ScPd6O8 in Fm-3m | DFT (r2SCAN) | superconducting Tc (mu* = 0.10): 0.00 K | superconducting Tc (mu* = 0.16): 0.00 K
B8 FeO in P63/mmc | r2SCAN+rVV10 | largest atom-resolved magnetic moment: 3.43 μ_B | saturation magnetization: 0.00 T | ferromagnetic stabilization energy relative to the lowest competing magnetic order: -115 meV per magnetic atom; vs observed: FeO (Fm-3m): ordered moment = 4.03 μB (for Fe, for the composition Fe₀.₉₉O, at 8 K, by neutron diffraction, on a powder)